L11 PtCu, (0001) biaxial strain, ε = +3%; PBEsol; lattice constant a: 2.786 Å; lattice constant c: 12.38 Å; density: 15.48 g/cm³; mean distance to the nearest neighbour: 2.617 Å; shortest distance from Cu to its first shell of neighbours: 2.617 Å; longest distance from Cu to its first shell of neighbours: 2.786 Å [expt.: unstrained PtCu (L1_1 (rhombohedral, ordered), R-3m): a = 2.7, c = 12.9 Å; unstrained PtCu (hongshiite, R-3m): density 15.75 g/cm³]
HfZrTiGeO8 [I-4, No. 82], (001) biaxial strain, ε = +3%; PBE; lattice constant a: 5.094 Å; lattice constant c: 10.33 Å; density: 6.422 g/cm³; mean distance to the nearest neighbour: 1.910 Å; shortest distance from Hf to its first shell of neighbours: 2.179 Å; longest distance from Hf to its first shell of neighbours: 2.279 Å
Sn2GeSi [P-4m2], +3% uniaxial strain along [001]; r2SCAN; lattice constant a: 4.258 Å; lattice constant c: 6.242 Å; density: 4.961 g/cm³; mean distance to the nearest neighbour: 2.632 Å; shortest distance from Ge to its first shell of neighbours: 2.655 Å; longest distance from Ge to its first shell of neighbours: 2.655 Å
antifluorite Rb2Te [Fm-3m, No. 225]; r2SCAN; lattice constant a: 8.558 Å; density: 3.164 g/cm³; mean distance to the nearest neighbour: 3.706 Å; shortest distance from Rb to its first shell of neighbours: 3.706 Å; longest distance from Rb to its first shell of neighbours: 3.706 Å [expt.: a = 8.49 Å (powder); Rb2Te (phase not stated): density 3.62 g/cm³ (pycnometric)]
W3ReS4Se4 [P3m1, No. 156]; r2SCAN+D3(BJ); lattice constant a: 3.235 Å; lattice constant c: 25.34 Å; density: 8.548 g/cm³; mean distance to the nearest neighbour: 2.444 Å; shortest distance from W to its first shell of neighbours: 2.412 Å; longest distance from W to its first shell of neighbours: 2.526 Å
rock-salt TiC, at p = 9 GPa; PBEsol; lattice constant a: 4.248 Å; density: 5.188 g/cm³; mean distance to the nearest neighbour: 2.124 Å; shortest distance from C to its first shell of neighbours: 2.124 Å; longest distance from C to its first shell of neighbours: 2.124 Å; change in volume: -3.114 % [expt.: TiC (Fm-3m) at ambient pressure: a = 4.327 Å, density 4.95 g/cm³]
NiCuAl2 [P4/mmm, No. 123], Ga_Al, 12.5% Ga substitution; PBE; lattice constant a: 2.919 Å; lattice constant c: 5.970 Å; mean distance from the doped site to its 14 nearest neighbours: 2.725 Å; change in volume per atom: 0.292 %
NaCl-type KH; PBEsol; lattice constant a: 5.604 Å; density: 1.514 g/cm³; mean distance to the nearest neighbour: 2.802 Å; mean distance from H to its 6 nearest neighbours: 2.802 Å [expt.: a = 5.71 Å (rock salt), density 1470 kg/m³, or 1.47 g/cm³ (298 K)]
K [Fm-3m, No. 225]; PBEsol (remark: doubtful); lattice constant a: 6.571 Å; mean distance to the nearest neighbour: 4.646 Å
W3Mo [P4/mmm, No. 123]; PBEsol; lattice constant a: 4.452 Å; lattice constant c: 3.148 Å; density: 17.23 g/cm³; mean distance to the nearest neighbour: 2.726 Å
zinc-blende BP, at p = 5 GPa; PBEsol; lattice constant a: 4.479 Å; density: 3.090 g/cm³; mean distance to the nearest neighbour: 1.939 Å; shortest distance from B to its first shell of neighbours: 1.939 Å; longest distance from B to its first shell of neighbours: 1.939 Å; change in volume: -2.758 % [expt.: BP (F-43m) at ambient pressure: a = 4.538 Å; BP (cubic, F-43m) at ambient pressure: density 2.97 g/cm³ (theoretical density)]
AlBAs2 [R3m, No. 160], at p = 5 GPa; PBEsol; lattice constant a: 3.608 Å; lattice constant c: 18.39 Å; density: 4.508 g/cm³; mean distance to the nearest neighbour: 2.149 Å; shortest distance from B to its first shell of neighbours: 2.047 Å; longest distance from B to its first shell of neighbours: 2.175 Å
Li2KAgF4 [I-4, No. 82], Hg_K, on 1 of 4 sublattice sites; PBE; lattice constant a: 5.430 Å; lattice constant c: 7.732 Å; mean distance from the doped site to its 4 nearest neighbours: 2.632 Å; change in volume per atom: 0.463 %
D022 TiAl3; PBEsol; lattice constant a: 3.816 Å; lattice constant c: 8.557 Å; density: 3.434 g/cm³; mean distance to the nearest neighbour: 2.698 Å [expt.: a = 3.85 Å (tI8), density 3.4 g/cm³]
HgZnSSe [R3m, No. 160]; PBEsol; lattice constant a: 4.028 Å; lattice constant c: 20.27 Å; density: 6.593 g/cm³; mean distance to the nearest neighbour: 2.439 Å
CoPtNiAl3 [P4mm, No. 99]; PBEsol; lattice constant a: 2.836 Å; lattice constant c: 9.271 Å; density: 8.766 g/cm³; mean distance to the nearest neighbour: 2.496 Å
TeO2 [P43212]; PBEsol; lattice constant a: 4.821 Å; lattice constant c: 7.446 Å; density: 6.126 g/cm³; mean distance to the nearest neighbour: 1.918 Å; shortest distance between two atoms: 1.918 Å [expt.: a = 4.81, c = 7.613 Å (paratellurite, tetragonal), density 6 g/cm³ (paratellurite, 293 K)]
cubic BaF2 [Fm-3m, No. 225], at p = 2 GPa; PBEsol; lattice constant a: 6.070 Å; density: 5.208 g/cm³; mean distance to the nearest neighbour: 2.628 Å; shortest distance from Ba to its first shell of neighbours: 2.628 Å; longest distance from Ba to its first shell of neighbours: 2.628 Å; change in volume: -2.964 % [expt.: BaF2 (fluorite type, Fm-3m) at ambient pressure: a = 6.2 Å; BaF2 (fluorite, Fm-3m) at ambient pressure: density 4.89 g/cm³ (single crystal)]
CaPd5 [P6/mmm, No. 191], Ti_Ca, +1.6% (0001) epitaxial strain, dopant fraction 1/6; PBEsol; lattice constant a: 5.341 Å; lattice constant c: 4.316 Å; mean distance from the doped site to its 18 nearest neighbours: 3.282 Å; change in volume per atom: -0.497 %
hexagonal CdSe, at p = 0.5 GPa; PBEsol; lattice constant a: 4.294 Å; lattice constant c: 7.010 Å; density: 5.677 g/cm³; mean distance to the nearest neighbour: 2.628 Å; shortest distance from Cd to its first shell of neighbours: 2.628 Å; longest distance from Cd to its first shell of neighbours: 2.633 Å [expt.: CdSe (P63mc) at ambient pressure: density 5.66 g/cm³; CdSe (hexagonal, P63mc) at ambient pressure: a = 4.3, c = 7.02 Å (single crystal)]
cubic K2SiF6, at p = 3 GPa; PBEsol; lattice constant a: 7.799 Å; density: 3.085 g/cm³; mean distance to the nearest neighbour: 1.938 Å; shortest distance from K to its first shell of neighbours: 2.768 Å; longest distance from K to its first shell of neighbours: 2.768 Å; change in volume: -9.812 % [expt.: K2SiF6 (J1_1 (K2PtCl6 type), Fm-3m) at ambient pressure: a = 8.19 Å (diffraction); K2SiF6 (hieratite, Fm-3m) at ambient pressure: density 2.75 g/cm³]
face-centered cubic Ti, (111) biaxial strain, ε = +1.6%; PBEsol; lattice constant a: 4.084 Å; density: 4.671 g/cm³; mean distance to the nearest neighbour: 2.860 Å; shortest distance from Ti to its first shell of neighbours: 2.860 Å; longest distance from Ti to its first shell of neighbours: 2.915 Å; strain normal to the (111) plane: -1.252 % [expt.: Ti (fcc, Fm-3m): a = 4.116 Å (film, nanostructure, nanocrystalline, ECR plasma sputtered on NaCl, X-ray and electron diffraction); unstrained Ti (hcp, P63/mmc): density 4.506 g/cm³ (298 K)]
vacancy-ordered layered perovskite Cs3Bi2Br9, +1.5% [1-100] uniaxial strain; PBEsol; lattice constant a: 7.994 Å; lattice constant c: 9.770 Å; density: 4.761 g/cm³; mean distance to the nearest neighbour: 3.031 Å; mean transverse strain: -0.387 % [expt.: unstrained Cs3Bi2Br9 (P-3m1): density 4.65 g/cm³; unstrained Cs3Bi2Br9 (layered vacancy-ordered perovskite, P-3m1): a = 7.967, c = 9.842 Å (300 K, powder XRD)]
cubic CdTe; PBEsol; lattice constant a: 6.501 Å; density: 5.801 g/cm³; mean distance to the nearest neighbour: 2.815 Å; shortest distance from Cd to its first shell of neighbours: 2.815 Å; longest distance from Cd to its first shell of neighbours: 2.815 Å [expt.: a = 6.481 Å (zincblende, 300 K), density 5.86 g/cm³ (cubic)]